Calculated properties

r²SCAN run on ScZrAu2Ga2 (space group P-6m2) finished: bulk resistivity times mean free path along the axis where the product is largest = 22.9 ×10⁻¹⁶ Ω m²
r²SCAN run on Ag2Cr2O7 (space group P-1), neutral Ag vacancy, site 2i at 0.25 0.65 0.18, Ag-rich finished: formation enthalpy = 1.59 eV
r²SCAN run on CoRh5 (space group P4/mmm) finished: cobalt electric field gradient (V_zz) = 2.72 ×10²¹ V/m², cobalt electric field gradient (EFG) asymmetry parameter = 0.00, Co quadrupolar coupling constant C_Q (absolute value) = 27.6 MHz, highest pure quadrupole resonance frequency of cobalt = 5.92 MHz
r2SCAN+U run on double perovskite yttrium nickel manganite (remark: without LO-TO splitting) finished: maximum zone-center phonon frequency (no LO-TO splitting) = 645 cm^-1
GGA-PBEsol run on ZrGeTe (space group P4/nmm) finished: cell length a = 3.847 Å, c lattice constant = 8.546 Å, density = 7.653 g/cm^3, mean nearest-neighbour distance = 2.843 Å; vs lab value: a = 3.83, c = 8.6 Å (diffraction), density 7.51 g/cm³ (tetragonal, directly measured, not X-ray)
r2SCAN shifted to the HSE06 gap run on Bi2CdHfO6 (space group R3) finished: direct optical absorption onset E_onset at 1 μm⁻¹ = 4.32 eV, theoretical absorption threshold measured from the band-gap energy = 0.18 eV, direct optical absorption onset E_onset at 10 μm⁻¹ = 4.34 eV, direct absorption coefficient at 589 nm = 0.00 per μm, photovoltaic efficiency limit of a 0.5 μm film from direct optical transitions = 0.0 %
r²SCAN run on ordered Mg0.5Zn0.5S (space group P-4m2) finished: bulk modulus = 68 GPa
r2SCAN+rVV10 run on Na3Mn4Te6 (space group C2/m) finished: bulk resistivity times mean free path along the axis where the product is largest = 748 ×10⁻¹⁶ Ω m²
r²SCAN run on MgGa2HfO6 (space group R3), +1.2% uniaxial strain along [11-20] finished: lowest zone-centre optic mode frequency (negative when imaginary) = 142.9 cm^-1, ⟨ε_∞⟩ = 3.945, long-wavelength refractive index n_∞ averaged over polarisation directions = 1.986
r²SCAN run on La6As2PF6 (space group P-31m) finished: surface energy for the energetically favored orientation and termination = 0.52 J/m^2
r²SCAN run on TiSn(PO4)2 (space group P2_1/m), temp. 600 K finished: 3rd-order/2nd-order force ratio in percent for thermal displacements with classical statistics = 18, percentage contribution of four-phonon processes to the scattering of heat-carrying phonons = 22, Wigner coherence term as a percentage of total κ_L = 31
r²SCAN run on VFeP (space group Pnma) finished: average phonon frequency ⟨ω⟩ = 296 cm^-1, Debye temperature from the mean phonon frequency = 567 K, widest phononic band gap = 46 cm^-1, zero-point vibrational energy = 55.0 meV/atom, mass-specific isochoric heat capacity at 298 K = 0.454 J/g·K
r2SCAN+U run on iron titanium trioxide (FeTiO3) (space group P1) finished: conduction-band density-of-states effective mass = 11 m_0, conduction band effective density of states N_c at 300 K = 9.3e+20 cm⁻³, CB1–CB2 separation within the CBM spin channel = 0.01 eV, hole effective mass = 27 m_0, m*_DOS,h = 17 m_0, N_v at 300 K = 1.8e+21 cm⁻³
r²SCAN run on YAuIn (space group P31m), In_Y[0] center, simulation box of 27 atoms finished: D(E) averaged from about 0.4 eV below to about 0.4 eV above E_F = 0.399 states/eV per atom
HSE run on CdAl4Sb4Se (space group R3m) finished: electron effective mass m* = 0.14 m_0
r2SCAN with spin–orbit coupling run on MnAg2Au8 (space group C2/m) finished: spin part of the magnetisation = 0.28 T
GGA-PBEsol run on TiIr3 (space group Pm-3m), on the lattice of TiNi3 finished: theoretical E_gap = 0.00 eV
r²SCAN run on Ni3Zn2Al2 (space group R-3m) finished: σ_abs/V for a small spherical nanoparticle in water at λ = 400–700 nm = 27 μm²/μm³, σ_abs/V for a small spherical nanoparticle in water at λ = 700–1350 nm = 4.3 μm²/μm³
r²SCAN run on Al2SnS4 (space group Cccm) finished: E_above_hull = 38 meV/atom, E_coh per atom = 4.19 eV/atom, density = 3.14 g/cm^3, formation energy per atom including spin-orbit coupling = -1.004 eV/atom
r2SCAN with HSE06 band edges run on sodium metaphosphate (NaPO3) (space group P-1), Na_i center (remark: further charges may be stable) finished: number of unpaired electrons (q = +1) = 0.00, number of unpaired electrons (q = 0) = 1
r²SCAN run on TiS (space group P63/mmc) finished: S quadrupolar coupling constant C_Q (absolute value) = 4.27 MHz, highest pure quadrupole resonance frequency of sulfur = 2.13 MHz
r²SCAN run on La3RuIn (space group P2_1/m) finished: bulk resistivity times mean free path along the axis where the product is largest = 35.4 ×10⁻¹⁶ Ω m²
HSE06 with spin–orbit coupling run on Zr3Pd4Bi2Sb2 (space group I-42m) finished: intrinsic σ/τ at 600 K = 0.0032 ×10¹⁸ per Ω m s, intrinsic σ/τ at 900 K = 0.087 ×10¹⁸ per Ω m s
r2SCAN+rVV10 run on amorphous Ti0.63Al0.24La0.13Ox (remark: a learned potential made the glass) finished: density = 4.22 g/cm^3
r²SCAN run on Sc2NiSi (space group Amm2) finished: average Bader volume of Sc = 11.7 Å³, average Bader volume of Ni = 22.2 Å³, average Bader volume of Si = 24.2 Å³
r²SCAN run on LaRhN (space group P4_2/mmc) finished: unscreened plasma energy of the conduction electrons = 3.97 eV, minimum unscreened ħω_p over polarizations = 0.63 eV, energy of the lowest plasmon mode = 12.55 eV, percentage of solar radiation absorbed by an opaque slab = 47 %, fraction of daylight transmitted by a 10-nm-thick film = 32 %, spectral width of the indefinite-permittivity range = 0.21 eV
r²SCAN run on Pd6PtBi (space group P4/mmm) finished: modulus of rigidity = 35.8 GPa, E-modulus = 100 GPa, Poisson coefficient = 0.40, density = 13.5 g/cm^3, inverse volume compressibility = 172 GPa, universal anisotropy index A^U = 2.3
HSE run on β-lutetium disilicate, La_Lu center, 1/6 substitution finished: substitution energy E_sub = 0.21 eV
GGA-PBEsol run on BeZn3Te4 (space group R3m) finished: average volume per atom = 26.4 Å^3/atom
r²SCAN run on Ca2In8Bi (space group P4/mmm) finished: interband imaginary permittivity ε″ at 0.5 eV = 128, interband imaginary permittivity ε″ at 0.75 eV = 91, interband imaginary permittivity ε″ at 1 eV = 65, interband imaginary permittivity ε″ at 1.25 eV = 45, interband imaginary permittivity ε″ at 1.5 eV = 31, interband imaginary permittivity ε″ at 2 eV = 18
r2SCAN+U+rVV10 run on K2MnI2Br2 (space group C2/m) finished: heat of formation = -1.46 eV/atom
r2SCAN+rVV10 run on Ba6BiSe4 (space group Cmcm) finished: bulk modulus = 32 GPa